Calculations on FePd4Pt3 (space group Pmmn) with DFT-r2SCAN yield an atomic volume of 14.8 Å^3/atom. Experiment gives CuBa2TeO6 (I4/m) a volume of 13.50 Å³/atom (diffraction). With DFT-r2SCAN, we obtain for CuBa₂TeO₆ (space group C2/m) an atomic volume of 14.2 Å^3/atom. Measurements on H8Zn3P2O12 (Pnma) find a volume of 9.72 Å³/atom (diffraction). Calculations on H8Zn3P2O12 (space group P21/c) with PBEsol+U yield an atomic volume of 8.4 Å^3/atom. With DFT-PBE, we obtain for Ba3Sr2Ti5O15 (space group C2/m) an atomic volume of 12.7 Å^3/atom. With SevenNet-0 (machine-learned potential), we obtain for WTl₃O₃F₃ (space group R3) (at a pressure of 8 GPa) an atomic volume of 16.2 Å^3/atom. Experiment gives AgBiO3 (R-3) a volume of 14.81 Å³/atom (diffraction). With DFT-r2SCAN, we obtain for AgBiO₃ (silver bismuthate) (space group Cmmm) an atomic volume of 14.9 Å^3/atom. With DFT-r2SCAN, we obtain for Na3MnRh3S8 (space group R-3m) an atomic volume of 18.7 Å^3/atom. Calculations on Ir₂Y₆O (space group P2₁/c) with DFT-r2SCAN yield an atomic volume of 23.6 Å^3/atom. With r2SCAN+rVV10, we obtain for C₈H₁₈N₂O₉ (space group P2/c) an atomic volume of 8.1 Å^3/atom. In the lab, GaEu (P-1) shows a volume of 27.53 Å³/atom (diffraction). Calculations on GaEu (space group C2/m) with DFT-r2SCAN yield an atomic volume of 25.8 Å^3/atom. Calculations on AlAgSTe (space group Cc) (67% unlike-species pairs, P1 ordering) with DFT-PBEsol yield an atomic volume of 24.9 Å^3/atom. Calculations on Li2Ca3Cl8 (space group Cmce) with r2SCAN+rVV10 yield an atomic volume of 25.2 Å^3/atom. Calculations on C₄Br₄S₃ (space group P1̄) with rVV10 yield an atomic volume of 22.4 Å^3/atom. Calculations on CuTc₃Ce₂ (space group C2/m) with DFT-r2SCAN yield an atomic volume of 17.9 Å^3/atom. Calculations on ZnAuPd (space group I4mm) (+2.25% (001) biaxial strain) with DFT-PBEsol yield an atomic volume of 14.9 Å^3/atom. Calculations on AcCeLi₂Se₄ (space group P2/m) with r2SCAN+rVV10 yield an atomic volume of 26.3 Å^3/atom. With r2SCAN+D4, we obtain for Al₄GaInN₃P₃ (space group Cm) (uniaxial strain ∥ [100]: -1.5%) an atomic volume of 15.5 Å^3/atom. Calculations on Ga₂TiTa₅C₂ (space group Amm2) with r2SCAN+SOC yield an atomic volume of 14.5 Å^3/atom. With DFT-r2SCAN, we obtain for Ir₅MoTi₄ (space group P4/mmm) an atomic volume of 14.8 Å^3/atom. Calculations on Mo₄C₃ (space group R3̄m) with PET-OMAD-S (machine-learned potential) yield an atomic volume of 11.1 Å^3/atom. Calculations on Zn₂BeO₃ (space group Imm2) with r2SCAN+D3(BJ)-ATM yield an atomic volume of 9.8 Å^3/atom. Calculations on Ti5Si2Sb2 (space group Cmce) with r2SCAN+rVV10 yield an atomic volume of 17.3 Å^3/atom. With DFT-r2SCAN, we obtain for Al₄Ag₉Mg₂ (space group P3̄m1) an atomic volume of 17.0 Å^3/atom. Calculations on NaBeBO3 (space group P-1) with DFT-r2SCAN yield an atomic volume of 9.7 Å^3/atom. Calculations on Mg3Pd2In (space group P4/mmm) with DFT-PBEsol yield an atomic volume of 17.7 Å^3/atom. With SevenNet-l3i5 (machine-learned potential), we obtain for BiInBa₂P (space group P2₁/m) (at a pressure of 0.5 GPa) an atomic volume of 36.9 Å^3/atom. Calculations on HfTe2 (space group P63mc) (+2% biaxial strain in the (0001) plane) with rev-vdW-DF2 yield an atomic volume of 31.3 Å^3/atom. With PET-OMAD-S (machine-learned potential), we obtain for AlSr₃ (space group P4/mmm) an atomic volume of 40.3 Å^3/atom. Calculations on CuFr₅O₂Te (space group P4/mmm) (-1% (110) biaxial strain) with r2SCAN+D3(BJ)-ATM yield an atomic volume of 39.2 Å^3/atom. Calculations on Sn₂CdSe₂Te (space group P3m1) (+3% (0001) biaxial strain) with HISS+SOC yield an atomic volume of 29.2 Å^3/atom. Calculations on ZnCo₂Sc₆ (space group Immm) with DFT-r2SCAN yield an atomic volume of 19.3 Å^3/atom. With r2SCAN+rVV10, we obtain for VZr₂N₃ (space group C2/m) an atomic volume of 11.3 Å^3/atom.